DFT results

r²SCAN shifted to the HSE06 gap gives Ti₂O(PO₄)₂·2H₂O (P1̄) a long-wavelength index of refraction of 1.79, an electronic dielectric constant of 3.20, an optical constant n at 589 nm of 1.83, an optical anisotropy Δn in the long-wavelength limit of 0.095, a birefringence at 589 nm of 0.111 and an Abbe value of 25.
r²SCAN+rVV10 gives Fm-3m CaF2(111) on C2/c BiO2(111) a work of interfacial separation of 1.10 J m-2, a shortest nearest-neighbor distance across the interface of 2.30 Å and a dipole-induced potential shift at the interface of -0.820 eV.
r2SCAN meta-GGA predicts that Cu₂MgO₄ (R3m) has a D(E_F) of 0.23 per eV per atom.
r²SCAN+rVV10 gives CdInSbTe (R3m) a bulk modulus K of 44 GPa.
PBEsol+D3(BJ) predicts that a substitutional antimony impurity at the tellurium site (Sb_Te) in Na₃TeH (P6₃/mmc) (1/6 substitution) has a computed maximum bandgap in the neighbourhood of the Fermi energy of 1.950 eV and a computed ε(lowest unoccupied) − ε(highest occupied) of 0.000 eV.
Measurements on GaAl2N3 (alloy, P63mc) find a band gap of 4.87 eV (film, optical transmittance and reflectance). HSE06 hybrid DFT gives GaAl₂N₃ (Cc) a computed minimum direct band gap of 4.64 eV and a computed band gap with SOC of 4.55 eV.
r2SCAN meta-GGA predicts that TbCr₄Al₈ (I4/mmm) has a ρ × λ (worst axis) of 60.2 ×10⁻¹⁶ Ω m².
r2SCAN meta-GGA predicts that BaLaMg₂Ru (P4/mmm) has a D(E_F) of 0.79 per eV per atom.
r2SCAN meta-GGA predicts that NiPtSb₄ (P2/m) has an unscreened plasma frequency of 3.87 eV, a Fermi velocity v_F (rms) of 6.32 ×10⁵ m/s, a product of electrical resistivity ρ and carrier mean free path λ of 22.0 ×10⁻¹⁶ Ω m², a minimum plasma energy ħω_p of 3.24 eV, a maximum plasma energy ħω_p of 4.37 eV and a ρλ product along the best axis of 18.8 ×10⁻¹⁶ Ω m².
MACE-MPA-0 (machine-learned potential) gives CuZn3Te4 (P-43m) (+1% biaxial strain in the (110) plane) a lowest zone-center optical phonon frequency (negative if imaginary) of 51.54 1/cm.
r2SCAN meta-GGA gives Sc2CoCuSn2 (P3m1) a V_zz(Co) of 6.23 ×10²¹ V/m², an asymmetry parameter of the electric field gradient at Co of 0.06, a magnitude of the Co quadrupole coupling constant of 63.3 MHz, a highest nuclear quadrupole resonance frequency of cobalt of 13.6 MHz, a V_zz(Cu) of -0.37 ×10²¹ V/m² and an asymmetry parameter of the electric field gradient at Cu of 0.15.
r²SCAN + SOC predicts that Sc₂Fe₃Co (R3̄m) has a net spin magnetization of 0.91 T.
DD-RSH-CAM gives Rb₂MgSiSe₄ (I4̄2m) a computed lowest direct bandgap of 4.649 eV.
r²SCAN+rVV10 gives K3ScCl6 (R-3) a formation energy of -2.40 eV per atom.
r²SCAN+U+rVV10 gives V6O5F19 (P1) a K/μ of 1.19, a longitudinal wave velocity of 4.31 km s⁻¹, a sound velocity v_T (shear mode) of 2.71 km s⁻¹, a Debye velocity of 2.98 km s⁻¹, a Debye temperature θ_D of 389 K and an amorphous limit of the lattice thermal conductivity of 1.0 W/(m K).
HSE06 hybrid DFT gives K2ReI2Br4 (C2/m) a computed minimum direct band gap of 2.64 eV.
r²SCAN shifted to the HSE06 gap gives BaY₂ZnO₅ (Pnma) a long-wavelength index of refraction of 1.98, an electronic dielectric constant of 3.92, an optical constant n at 589 nm of 2.01, an optical anisotropy Δn in the long-wavelength limit of 0.017, a birefringence at 589 nm of 0.018 and an Abbe value of 42.
r²SCAN+rVV10 predicts that a film of orthorhombic Cu₃Sn(001) on tetragonal Pb₂ZrTiO₆(100) [perovskite (110)] has a shortest nearest-neighbor distance across the interface of 2.00 Å.
r²SCAN+rVV10 gives InOF (P2₁/m) a computed minimum direct band gap of 2.30 eV.
r²SCAN+rVV10 gives C₃H₁₈N₃Na₃O₉S₃ (R3̄) a valence-band separation E_v1 − E_v2 of 0.00 eV.
r²SCAN+rVV10 predicts that Ca₅Sb₃F (I4/mcm) has a V_zz(F) of 0.39 ×10²¹ V/m² and an asymmetry parameter of the electric field gradient at F of 0.00.
r2SCAN meta-GGA predicts that Y₇IrS₅ (Cmc2₁) has a density of 5.52 g/cm3.
r²SCAN+rVV10 gives Ag₂CdGeTe₂Se₂ (C2) a K/μ of 3.26, a longitudinal wave velocity of 3.21 km s⁻¹, a sound velocity v_T (shear mode) of 1.50 km s⁻¹, a Debye velocity of 1.69 km s⁻¹, a Debye temperature θ_D of 164 K and an amorphous limit of the lattice thermal conductivity of 0.37 W/(m K).
r²SCAN+rVV10 predicts that PaSnCl6 (R-3) has a per-atom electron population of the occupied Cl(3p) states of 5.3 and a VBM-referenced center of mass of the occupied Cl 3p partial DOS of -4.09 eV.